In experiments on MgGeO3 (R-3), the linear thermal expansion coefficient is 7.77 10⁻⁶/K (333 K, X-ray powder diffraction) and the linear thermal expansion coefficient is 6.84 10⁻⁶/K (in the basal plane, 315 K, X-ray powder diffraction). In experiments on MgGeO3 (phase not stated), the standard entropy is 70.5 J/(mol K) (298 K). According to PET-OMAD-S (machine-learned potential), ilmenite-type magnesium metagermanate (MgGeO3) has an average linear thermal expansion coefficient at 300 K of 7.328 ppm/°C, a CTE perpendicular to c at 300 K of 7.505 ppm/°C, an α_c at 300 K of 6.975 ppm/°C, a macroscopic Grüneisen parameter at 300 K of 1.232, an isobaric heat capacity C_p at T = 300 K of 90.75 J/(mol K) and an absolute entropy at 298.15 K of 72.25 J/(mol K).
At the r²SCAN level, ZrSnPt6 intermetallic (Fm-3m) shows an average linear thermal expansion coefficient at 300 K of 10.70 ppm/°C, a macroscopic Grüneisen parameter at 300 K of 3.009, an isobaric heat capacity C_p at T = 300 K of 200.56 J/(mol K) and an absolute entropy at 298.15 K of 332.56 J/(mol K).
In the lab, BaWO4 (I41/a) shows a linear thermal expansion coefficient of 23 10⁻⁶/K (tetragonal, along c), a heat capacity of 133.8 J/(mol K) (298 K) and a standard entropy of 152 J/(mol K) (tetragonal). According to GGA-PBEsol, scheelite-type BaWO4 (I41/a) has an average linear thermal expansion coefficient at 300 K of 12.04 ppm/°C, a macroscopic Grüneisen parameter at 300 K of 1.147, an isobaric heat capacity C_p at T = 300 K of 118.20 J/(mol K) and an absolute entropy at 298.15 K of 156.06 J/(mol K).
According to r²SCAN, B2 PdAl (Pm-3m) has an average linear thermal expansion coefficient at 300 K of 12.77 ppm/°C, a macroscopic Grüneisen parameter at 300 K of 2.445, an isobaric heat capacity C_p at T = 300 K of 47.90 J/(mol K) and an absolute entropy at 298.15 K of 64.48 J/(mol K).